crystal; symmetry; system; functional; remark; result; experiment
Cs2Si2O3Se2; P-43m; temperature: 300; r²SCAN; -; "largest principal value of the r2SCAN BTE lattice thermal conductivity tensor at room temperature 0.42 W/(m K); average lattice thermal conductivity κ_L at room temperature without isotope scattering (Boltzmann transport equation, r2SCAN) 0.43 W/(m K); proportion of heat-carrying phonon scattering due to four-phonon interactions in an r2SCAN BTE calculation at room temperature 27.0 %; MFP below which phonons contribute 50% of κ_lat at room temperature (r²SCAN, BTE) 12.6 nm; aa component of the lattice thermal conductivity tensor at room temperature (BTE with r2SCAN force constants) 0.42 W/(m K); κ_ph(300 K) parallel to b from the Peierls–Boltzmann equation at the r²SCAN level 0.42 W/(m K)"; -
zinc tungsten nitride ZnWN2; P63/mmc; -; r²SCAN; -; "largest principal value of the r2SCAN BTE lattice thermal conductivity tensor at room temperature 22.37 W/(m K); proportion of κ_lat remaining with grain-boundary scattering in 50 nm grains at room temperature (r²SCAN meta-GGA) 66.8 %"; -
beryllium platinum sulfide BePtS2; P-4m2; temperature: 300; r²SCAN; -; "largest principal value of the r2SCAN BTE lattice thermal conductivity tensor at room temperature 61.76 W/(m K); average lattice thermal conductivity κ_L at room temperature without isotope scattering (Boltzmann transport equation, r2SCAN) 48.46 W/(m K); proportion of heat-carrying phonon scattering due to four-phonon interactions in an r2SCAN BTE calculation at room temperature 4.9 %; MFP below which phonons contribute 50% of κ_lat at room temperature (r²SCAN, BTE) 136.8 nm; aa component of the lattice thermal conductivity tensor at room temperature (BTE with r2SCAN force constants) 61.76 W/(m K); κ_ph(300 K) parallel to b from the Peierls–Boltzmann equation at the r²SCAN level 61.76 W/(m K)"; -
Li2ZnMnF6; R3; temperature: 300; r²SCAN; without scattering by spins; "largest principal value of the r2SCAN BTE lattice thermal conductivity tensor at room temperature 2.78 W/(m K); average lattice thermal conductivity κ_L at room temperature without isotope scattering (Boltzmann transport equation, r2SCAN) 2.72 W/(m K); aa component of the lattice thermal conductivity tensor at room temperature (BTE with r2SCAN force constants) 2.69 W/(m K); κ_ph(300 K) parallel to b from the Peierls–Boltzmann equation at the r²SCAN level 2.69 W/(m K); κ_L along c at room temperature (r2SCAN-BTE) 2.78 W/(m K)"; -
In4Se2S; Pnnm; temperature: 300; r2SCAN+rVV10; -; "largest principal value of the r2SCAN BTE lattice thermal conductivity tensor at room temperature 1.44 W/(m K); average lattice thermal conductivity κ_L at room temperature without isotope scattering (Boltzmann transport equation, r2SCAN) 0.96 W/(m K); proportion of heat-carrying phonon scattering due to four-phonon interactions in an r2SCAN BTE calculation at room temperature 15.0 %; MFP below which phonons contribute 50% of κ_lat at room temperature (r²SCAN, BTE) 21.2 nm; aa component of the lattice thermal conductivity tensor at room temperature (BTE with r2SCAN force constants) 0.61 W/(m K); κ_ph(300 K) parallel to b from the Peierls–Boltzmann equation at the r²SCAN level 0.82 W/(m K)"; -
bismuth scandium selenide BiScSe3; R3m; temperature: 300; r2SCAN+rVV10; -; "largest principal value of the r2SCAN BTE lattice thermal conductivity tensor at room temperature 4.14 W/(m K); average lattice thermal conductivity κ_L at room temperature without isotope scattering (Boltzmann transport equation, r2SCAN) 3.19 W/(m K); proportion of heat-carrying phonon scattering due to four-phonon interactions in an r2SCAN BTE calculation at room temperature 5.6 %; MFP below which phonons contribute 50% of κ_lat at room temperature (r²SCAN, BTE) 41.6 nm; aa component of the lattice thermal conductivity tensor at room temperature (BTE with r2SCAN force constants) 4.14 W/(m K); κ_ph(300 K) parallel to b from the Peierls–Boltzmann equation at the r²SCAN level 4.14 W/(m K)"; -
yttrium silver telluride YAgTe2; P3m1; temperature: 300; r²SCAN; -; "largest principal value of the r2SCAN BTE lattice thermal conductivity tensor at room temperature 1.09 W/(m K); average lattice thermal conductivity κ_L at room temperature without isotope scattering (Boltzmann transport equation, r2SCAN) 0.96 W/(m K); proportion of heat-carrying phonon scattering due to four-phonon interactions in an r2SCAN BTE calculation at room temperature 24.3 %; MFP below which phonons contribute 50% of κ_lat at room temperature (r²SCAN, BTE) 32.0 nm; aa component of the lattice thermal conductivity tensor at room temperature (BTE with r2SCAN force constants) 1.09 W/(m K); κ_ph(300 K) parallel to b from the Peierls–Boltzmann equation at the r²SCAN level 1.09 W/(m K)"; -
Mg3Te2Se; Cmc21; temperature: 300; r2SCAN+rVV10; -; "largest principal value of the r2SCAN BTE lattice thermal conductivity tensor at room temperature 8.78 W/(m K); average lattice thermal conductivity κ_L at room temperature without isotope scattering (Boltzmann transport equation, r2SCAN) 7.97 W/(m K); proportion of heat-carrying phonon scattering due to four-phonon interactions in an r2SCAN BTE calculation at room temperature 15.5 %; MFP below which phonons contribute 50% of κ_lat at room temperature (r²SCAN, BTE) 99.1 nm; aa component of the lattice thermal conductivity tensor at room temperature (BTE with r2SCAN force constants) 6.97 W/(m K); κ_ph(300 K) parallel to b from the Peierls–Boltzmann equation at the r²SCAN level 7.27 W/(m K)"; -
InGeTe3; R-3; temperature: 300, grain: 20; r2SCAN+rVV10; -; "largest principal value of the r2SCAN BTE lattice thermal conductivity tensor at room temperature 2.26 W/(m K); average lattice thermal conductivity κ_L at room temperature without isotope scattering (Boltzmann transport equation, r2SCAN) 1.76 W/(m K); proportion of heat-carrying phonon scattering due to four-phonon interactions in an r2SCAN BTE calculation at room temperature 6.6 %; MFP below which phonons contribute 50% of κ_lat at room temperature (r²SCAN, BTE) 36.2 nm; aa component of the lattice thermal conductivity tensor at room temperature (BTE with r2SCAN force constants) 2.26 W/(m K); κ_ph(300 K) parallel to b from the Peierls–Boltzmann equation at the r²SCAN level 2.26 W/(m K)"; thermal conductivity = 0.78 W/(m K) (polycrystal, 295 K, laser flash with Dulong-Petit heat capacity)
PrInO3; Pnma; -; r²SCAN; -; largest principal value of the r2SCAN BTE lattice thermal conductivity tensor at room temperature 3.95 W/(m K); -
barium gold sulfide BaAu2S2; I41/amd; -; r2SCAN+rVV10; -; largest principal value of the r2SCAN BTE lattice thermal conductivity tensor at room temperature 1.78 W/(m K); -
Y4Te2SeS4; C2/m; -; r2SCAN+rVV10; -; largest principal value of the r2SCAN BTE lattice thermal conductivity tensor at room temperature 3.27 W/(m K); -
CuAu-ordered GaAlN2; P-4m2; temperature: 300, grain: 20; r²SCAN; -; "largest principal value of the r2SCAN BTE lattice thermal conductivity tensor at room temperature 158.45 W/(m K); average lattice thermal conductivity κ_L at room temperature without isotope scattering (Boltzmann transport equation, r2SCAN) 154.73 W/(m K); proportion of heat-carrying phonon scattering due to four-phonon interactions in an r2SCAN BTE calculation at room temperature 2.1 %; MFP below which phonons contribute 50% of κ_lat at room temperature (r²SCAN, BTE) 326.0 nm; aa component of the lattice thermal conductivity tensor at room temperature (BTE with r2SCAN force constants) 158.45 W/(m K); κ_ph(300 K) parallel to b from the Peierls–Boltzmann equation at the r²SCAN level 158.45 W/(m K)"; -
Cs2NaLiHfO4; P-1; temperature: 300; r²SCAN; -; "largest principal value of the r2SCAN BTE lattice thermal conductivity tensor at room temperature 0.92 W/(m K); average lattice thermal conductivity κ_L at room temperature without isotope scattering (Boltzmann transport equation, r2SCAN) 0.78 W/(m K); proportion of heat-carrying phonon scattering due to four-phonon interactions in an r2SCAN BTE calculation at room temperature 21.0 %; MFP below which phonons contribute 50% of κ_lat at room temperature (r²SCAN, BTE) 5.4 nm; aa component of the lattice thermal conductivity tensor at room temperature (BTE with r2SCAN force constants) 0.90 W/(m K); κ_ph(300 K) parallel to b from the Peierls–Boltzmann equation at the r²SCAN level 0.74 W/(m K)"; -
CuCdBeAlTe4; I-4; temperature: 300; r2SCAN+rVV10; -; "largest principal value of the r2SCAN BTE lattice thermal conductivity tensor at room temperature 7.76 W/(m K); average lattice thermal conductivity κ_L at room temperature without isotope scattering (Boltzmann transport equation, r2SCAN) 7.72 W/(m K); proportion of heat-carrying phonon scattering due to four-phonon interactions in an r2SCAN BTE calculation at room temperature 15.2 %; MFP below which phonons contribute 50% of κ_lat at room temperature (r²SCAN, BTE) 184.3 nm; aa component of the lattice thermal conductivity tensor at room temperature (BTE with r2SCAN force constants) 7.76 W/(m K); κ_ph(300 K) parallel to b from the Peierls–Boltzmann equation at the r²SCAN level 7.76 W/(m K)"; -
gold monosulfide; P21/c; temperature: 300; r2SCAN+rVV10; -; "largest principal value of the r2SCAN BTE lattice thermal conductivity tensor at room temperature 12.60 W/(m K); average lattice thermal conductivity κ_L at room temperature without isotope scattering (Boltzmann transport equation, r2SCAN) 11.05 W/(m K); proportion of heat-carrying phonon scattering due to four-phonon interactions in an r2SCAN BTE calculation at room temperature 10.0 %; MFP below which phonons contribute 50% of κ_lat at room temperature (r²SCAN, BTE) 58.9 nm; aa component of the lattice thermal conductivity tensor at room temperature (BTE with r2SCAN force constants) 12.60 W/(m K); κ_ph(300 K) parallel to b from the Peierls–Boltzmann equation at the r²SCAN level 8.83 W/(m K)"; -
Er2Si2O7; P21/c; -; r²SCAN; -; largest principal value of the r2SCAN BTE lattice thermal conductivity tensor at room temperature 7.23 W/(m K); -
germanium nitride; P-43m; temperature: 300; r²SCAN; -; "largest principal value of the r2SCAN BTE lattice thermal conductivity tensor at room temperature 103.34 W/(m K); average lattice thermal conductivity κ_L at room temperature without isotope scattering (Boltzmann transport equation, r2SCAN) 124.71 W/(m K); proportion of heat-carrying phonon scattering due to four-phonon interactions in an r2SCAN BTE calculation at room temperature 1.7 %; MFP below which phonons contribute 50% of κ_lat at room temperature (r²SCAN, BTE) 217.8 nm; aa component of the lattice thermal conductivity tensor at room temperature (BTE with r2SCAN force constants) 103.34 W/(m K); κ_ph(300 K) parallel to b from the Peierls–Boltzmann equation at the r²SCAN level 103.34 W/(m K)"; -
strontium yttrium oxide Sr2Y2O5; Pbam; -; r²SCAN; -; largest principal value of the r2SCAN BTE lattice thermal conductivity tensor at room temperature 2.93 W/(m K); -
Nd2O3; R-3c; -; r²SCAN; -; largest principal value of the r2SCAN BTE lattice thermal conductivity tensor at room temperature 9.27 W/(m K); -
LaOSe; I41/acd; temperature: 300; r²SCAN; -; "largest principal value of the r2SCAN BTE lattice thermal conductivity tensor at room temperature 3.06 W/(m K); average lattice thermal conductivity κ_L at room temperature without isotope scattering (Boltzmann transport equation, r2SCAN) 2.57 W/(m K); proportion of heat-carrying phonon scattering due to four-phonon interactions in an r2SCAN BTE calculation at room temperature 10.7 %; MFP below which phonons contribute 50% of κ_lat at room temperature (r²SCAN, BTE) 6.5 nm; aa component of the lattice thermal conductivity tensor at room temperature (BTE with r2SCAN force constants) 3.06 W/(m K); κ_ph(300 K) parallel to b from the Peierls–Boltzmann equation at the r²SCAN level 3.06 W/(m K)"; -
ZnGeTeO6; P312; -; r²SCAN; -; largest principal value of the r2SCAN BTE lattice thermal conductivity tensor at room temperature 8.93 W/(m K); -
YGeSbTe4; P21/m; -; r2SCAN+rVV10; -; largest principal value of the r2SCAN BTE lattice thermal conductivity tensor at room temperature 3.01 W/(m K); -
ordered BeTe0.8Se0.2; I-4; temperature: 300; r2SCAN+rVV10; -; "largest principal value of the r2SCAN BTE lattice thermal conductivity tensor at room temperature 40.81 W/(m K); average lattice thermal conductivity κ_L at room temperature without isotope scattering (Boltzmann transport equation, r2SCAN) 59.99 W/(m K); proportion of heat-carrying phonon scattering due to four-phonon interactions in an r2SCAN BTE calculation at room temperature 6.7 %; MFP below which phonons contribute 50% of κ_lat at room temperature (r²SCAN, BTE) 171.1 nm; aa component of the lattice thermal conductivity tensor at room temperature (BTE with r2SCAN force constants) 40.34 W/(m K); κ_ph(300 K) parallel to b from the Peierls–Boltzmann equation at the r²SCAN level 40.34 W/(m K)"; -
LaV3O9; P21/m; -; r²SCAN; -; largest principal value of the r2SCAN BTE lattice thermal conductivity tensor at room temperature 2.78 W/(m K); -